{"formula": "tetragonal CaZrV2O8", "sg": "I-4m2", "case": "chromium incorporated on the zirconium sublattice", "xc": "HSE06", "(0/-1) charge transition level above the VBM [eV]": 1.33, "(0/-1) charge transition level below the CBM [eV]": 2.65, "(-1/-2) charge transition level above the VBM [eV]": 3.50, "(-1/-2) charge transition level below the CBM [eV]": 0.48}
{"formula": "monoclinic InSbS", "sg": "Cm", "case": "ultrathin sheet, 1 layer thick", "xc": "HSE12", "calculated band gap [eV]": 2.06}
{"formula": "tetragonal CaLa2Rh2", "sg": "P4/mbm", "xc": "r2SCAN", "unscreened Drude ħω_p [eV]": 2.25, "smallest principal value of unscreened ħω_p [eV]": 2.15, "lowest plasmon energy [eV]": 10.22, "plasmonic FOM (−Re ε/Im ε) at 633 nm": 0.02, "total solar absorptance of an opaque surface [%]": 43, "daylight transmittance of a 10 nm film [%]": 22}
{"formula": "tetragonal BaZrN2", "sg": "P4/nmm", "case": "pressure: 12 GPa", "xc": "BLYP", "remark": "doubtful", "static dielectric constant κ": 25.6}
{"formula": "edenharterite TlPbAs3S6", "xc": "r2SCAN", "shear modulus [GPa]": 9.6, "E-modulus [GPa]": 24.6, "negative ratio of transverse to axial strain": 0.28, "volumetric mass density [g/cm^3]": 4.88, "bulk modulus B [GPa]": 18.1, "universal anisotropy index A^U": 0.57, "lab value": "density = 5.09 g/cm³ (edenharterite, calculated from X-ray cell)"}
{"formula": "ScZr2Te4", "sg": "C2/m", "xc": "r²SCAN+rVV10", "incompressibility [GPa]": 60}
{"formula": "hexagonal SrInAsO(11-20) surface", "sg": "P63mc", "case": "top layer SrInAsO, then SrInAsO", "xc": "r2SCAN", "direction-averaged surface stress (tensile positive) [N/m]": -0.2}
{"formula": "Y2NiZn7", "sg": "P-4m2", "xc": "r2SCAN", "number of electrons in occupied 4d states per Y atom": 2.6, "occupied Y 4d band center relative to the Fermi level [eV]": -2.04, "number of electrons in occupied 3d states per Ni atom": 9.0, "occupied Ni 3d band center relative to the Fermi level [eV]": -1.54, "number of electrons in occupied 3d states per Zn atom": 10, "occupied Zn 3d band center relative to the Fermi level [eV]": -7.45}
{"formula": "orthorhombic VFeP(210) surface", "sg": "Pnma", "case": "top layer P, then V", "xc": "r2SCAN", "out-of-plane displacement of outer phosphorus atoms (positive away from the slab centre) [Å]": 0.10}
{"formula": "cubic NaTaF6", "sg": "Fm-3m", "xc": "HSE06", "calculated smallest direct band-gap energy Eg,dir [eV]": 8.69, "calculated band gap with SOC [eV]": 8.54, "calculated lowest direct energy gap with spin–orbit effects [eV]": 8.54}
{"formula": "orthorhombic NiRh3Ga", "sg": "Cmcm", "xc": "r2SCAN", "mean net atomic charge of Ni from Bader analysis [e]": 0.20, "mean net atomic charge of Rh from Bader analysis [e]": -0.27, "mean net atomic charge of Ga from Bader analysis [e]": 0.63}
{"formula": "C5H4MgN2O5", "sg": "P21", "xc": "r²SCAN and r²SCAN+rVV10", "static dielectric constant κ": 4.3}
{"formula": "Ba3Ag", "sg": "P4/mmm", "xc": "r2SCAN", "asymmetry parameter of the electric field gradient at Ag": 0.00}
{"formula": "MoIr", "sg": "P4/mmm", "case": "(110) surface, 9.7 Å film", "xc": "LDA (VWN)", "electronic density of states near the Fermi level (within about 0.2 eV) [states/eV per atom]": 1.004}
{"formula": "trigonal VW3Se7Te", "sg": "P3m1", "xc": "HSE06+D3(BJ)", "largest local spin magnetic moment μ_spin [Bohr magnetons]": 1.206}
{"formula": "BaLa2Rh", "sg": "R-3m", "xc": "r2SCAN", "magnitude of e²qQ/h at the La site [MHz]": 15.7, "highest pure quadrupole resonance frequency of lanthanum [MHz]": 3.37}
{"formula": "rhombohedral Ta3BeB5", "sg": "R32", "case": "pH: 7", "xc": "a Pourbaix diagram (r²SCAN, with tabulated energies of ions and oxides)", "Gibbs free energy relative to the stable Pourbaix phases at 1.23 V and pH 7 [eV atom⁻¹]": 6.98, "fraction of atoms, not counting oxygen and hydrogen, that pass into solution or the gas phase at pH 7 and a potential of 1.23 V [%]": 50, "V(O-containing solid products)/V(parent) at pH 7, E = 1.23 V": 2.0}
{"formula": "Lu2PbCl2", "sg": "R-3m", "case": "sheet, 2 layers", "xc": "r²SCAN+D3(BJ)", "surface electron affinity χ [eV]": 3.33}
{"formula": "Rb2NbF6", "sg": "P-3m1", "xc": "r2SCAN", "magnitude of e²qQ/h at the Nb site [MHz]": 71.4, "highest pure quadrupole resonance frequency of niobium [MHz]": 11.9, "electric field gradient Vzz at F [×10²¹ V/m²]": 4.52, "asymmetry parameter of the electric field gradient at F": 0.76}
{"formula": "triclinic Ba4Cu2Au", "sg": "P-1", "case": "atomic ordering with P-1 symmetry", "xc": "HSE06", "electronic density of states near the Fermi level (within about 0.4 eV) [states/eV per atom]": 0.678}
{"formula": "beta-Al2TiO5", "sg": "Cmcm", "case": "+1.2% uniaxial strain parallel to [010]", "xc": "MACE-MPA-0 (machine-learned potential)", "energy difference ΔE with respect to the unstrained lattice [meV per atom]": 1.285, "stress along the uniaxial loading direction (positive for tension) [GPa]": 3.269}
{"formula": "rhombohedral TlAsF6", "sg": "R-3", "xc": "r2SCAN", "energy spacing of the two uppermost valence bands [eV]": 1.19}
{"formula": "alpha-GeTe", "sg": "R3m", "case": "N on Te's site", "xc": "HSE06", "(0/-1) charge transition level above the VBM [eV]": 0.00, "(0/-1) charge transition level below the CBM [eV]": 0.73}
{"formula": "orthorhombic ThCrB4", "sg": "Pbam", "xc": "r2SCAN", "avg. spin mag. moment per Cr (own + induced) [Bohr magnetons]": 1.35}